Task: estimate the DFT (PBEsol) result for hexagonal tantalum diboride (+1.5% equibiaxial strain in (10-10)).
Answer: mean atomic volume 9.2 Å³ per atom
Measurements on unstrained TaB2 (P6/mmm) find a volume of 8.98 Å³/atom (diffraction).

Q: What does PET-OMat-S (machine-learned potential) give for Pd<sub>8</sub>Zn<sub>2</sub>Sb (C2/m, no. 12)?
A: The mean atomic volume is 15.6 Å³ per atom.

Task: estimate the DFT (PBEsol) result for Cu<sub>2</sub>HgGeTeS<sub>2</sub>Se (Cm, no. 8).
Answer: mean atomic volume 22.3 Å³ per atom

Q: What does r²SCAN+U give for K3Cu2CoF9 (P4/mmm)?
A: The mean atomic volume is 13.1 Å³ per atom.

Q: What does DFT (PBEsol) give for PbSnO<sub>3</sub> (lead metastannate) (I4/mcm, no. 140)?
A: The mean atomic volume is 13.5 Å³ per atom.
In experiments on PbSnO3 (Fd-3m), the volume is 15.39 Å³/atom (diffraction).

Task: estimate the r2SCAN meta-GGA result for Ta<sub>5</sub>Ge<sub>3</sub> (I4/mcm, no. 140).
Answer: mean atomic volume 16.5 Å³ per atom

Task: estimate the r²SCAN+rVV10 result for Cs4Y3USe8 (R-3m, #166).
Answer: mean atomic volume 32.5 Å³ per atom

Task: estimate the GFN1-xTB (tight binding) result for Al<sub>6</sub>P<sub>2</sub>As<sub>3</sub>Sb (P3m1, no. 156).
Answer: mean atomic volume 22.0 Å³ per atom

Task: estimate the r2SCAN meta-GGA result for Ca<sub>2</sub>CoRhN<sub>2</sub> (Pmmm, no. 47).
Answer: mean atomic volume 15.6 Å³ per atom

Q: What does r2SCAN meta-GGA give for CuPbAsO<sub>4</sub> (P-1, no. 2) (-1.5% equibiaxial strain in (001))?
A: The mean atomic volume is 15.1 Å³ per atom.

Task: estimate the r²SCAN+D3(BJ) result for C<sub>2</sub>N<sub>2</sub>Se (Pbca, no. 61).
Answer: mean atomic volume 18.2 Å³ per atom
In experiments on it, the volume is 20.38 Å³/atom (diffraction).

Q: What does r²SCAN+D3(BJ) give for BiPO<sub>4</sub> (bismuth orthophosphate) (Cmcm, no. 63)?
A: The mean atomic volume is 13.2 Å³ per atom.
Experiment gives BiPO4 (P21/m) a volume of 13.44 Å³/atom (diffraction).

Q: What does r2SCAN meta-GGA give for ZnO (zinc monoxide) (P6<sub>3</sub>mc, no. 186)?
A: The mean atomic volume is 11.8 Å³ per atom.

Q: What does HSE06 hybrid DFT give for CsCl-type SrTe (Pm-3m) (at 1 GPa)?
A: The mean atomic volume is 32.8 Å³ per atom.

Q: What does r²SCAN+U give for Cs<sub>2</sub>Cu<sub>2</sub>Si<sub>8</sub>O<sub>19</sub> (P2<sub>1</sub>/m, no. 11)?
A: The mean atomic volume is 16.0 Å³ per atom.

Task: estimate the r²SCAN+rVV10 result for CsYCoS<sub>3</sub> (Cmcm, no. 63).
Answer: mean atomic volume 26.3 Å³ per atom

Q: What does r2SCAN meta-GGA give for B<sub>3</sub>O<sub>3</sub>N (Pmc2<sub>1</sub>, no. 26)?
A: The mean atomic volume is 6.7 Å³ per atom.

Q: What does vdW-DF3-opt2 give for Cu<sub>3</sub>AsSe<sub>4</sub> (P-43m, no. 215) (at 1 GPa)?
A: The mean atomic volume is 21.3 Å³ per atom.

Task: estimate the DFT (PBEsol) result for Nb4Mo (I4/m).
Answer: mean atomic volume 17.0 Å³ per atom

Q: What does rev-vdW-DF2 give for Y<sub>2</sub>AgSn (Fm-3m, no. 225)?
A: The mean atomic volume is 25.2 Å³ per atom.

Q: What does DFT-LDA give for AgAlO<sub>2</sub> (silver aluminium oxide) (I-42d, no. 122)?
A: The mean atomic volume is 12.2 Å³ per atom.
Experiment gives AgAlO2 (P63/mmc) a volume of 11.09 Å³/atom (diffraction).

Q: What does r2SCAN meta-GGA give for Sr<sub>3</sub>Ga<sub>2</sub>SnSi (Imm2, no. 44)?
A: The mean atomic volume is 29.0 Å³ per atom.

Task: estimate the HSE06 hybrid DFT result for FrInTe<sub>2</sub> (P6<sub>3</sub>/mmc, no. 194).
Answer: mean atomic volume 38.5 Å³ per atom

Task: estimate the r2SCAN meta-GGA result for Rb2CaHf3O8 (R3m).
Answer: mean atomic volume 17.9 Å³ per atom

Task: estimate the r²SCANh result for AgAsSe2 (P-1) (no spin).
Answer: mean atomic volume 22.7 Å³ per atom
Measurements on AgAsSe2 (R-3m) find a volume of 22.54 Å³/atom (diffraction).

Q: What does OFR2 give for CdScAu2Si2 (P-6m2)?
A: The mean atomic volume is 17.8 Å³ per atom.

Task: estimate the HSE06 hybrid DFT result for BaSrCaMgCd<sub>2</sub>Sb<sub>2</sub>As<sub>2</sub> (Cm, no. 8) (1/1 superlattice).
Answer: mean atomic volume 28.9 Å³ per atom

Q: What does r2SCAN meta-GGA give for LaPtSnSi (P2<sub>1</sub>/m, no. 11)?
A: The mean atomic volume is 22.6 Å³ per atom.

Task: estimate the r²SCAN+rVV10 result for Ag2ZnSiS4 (Pc).
Answer: mean atomic volume 20.5 Å³ per atom

Task: estimate the r2SCAN meta-GGA result for CaAu2ZnGa (I-4m2).
Answer: mean atomic volume 20.2 Å³ per atom

Task: estimate the r2SCAN meta-GGA result for MgPd3Pt2 (P21/m).
Answer: mean atomic volume 15.1 Å³ per atom

Q: What does r²SCAN+D4 give for C6H4BrNO (P21)?
A: The mean atomic volume is 12.0 Å³ per atom.
Experiment gives it a volume of 11.84 Å³/atom (100 K, diffraction).